{"formula": "ZnBeSi2N4", "sg": "I-4", "xc": "G0W0@r²SCAN", "computed band gap by G0W0 [eV]": 5.47}
{"formula": "BaCaGa4O8", "sg": "Imm2", "xc": "G0W0@r²SCAN", "computed band gap by G0W0 [eV]": 5.84}
{"formula": "BaSr3Zr4O12", "sg": "I4mm", "xc": "G0W0@r²SCAN", "computed band gap by G0W0 [eV]": 5.36}
{"formula": "CdSiP2", "sg": "I-42d", "case": "against: GaP", "xc": "G0W0@r²SCAN", "computed band gap by G0W0 [eV]": 2.10, "expt.": "band gap = 2.2 eV"}
{"formula": "orthorhombic cadmium orthosilicate (Cd₂SiO₄)", "sg": "Pnma", "xc": "G0W0@r²SCAN", "computed band gap by G0W0 [eV]": 4.31}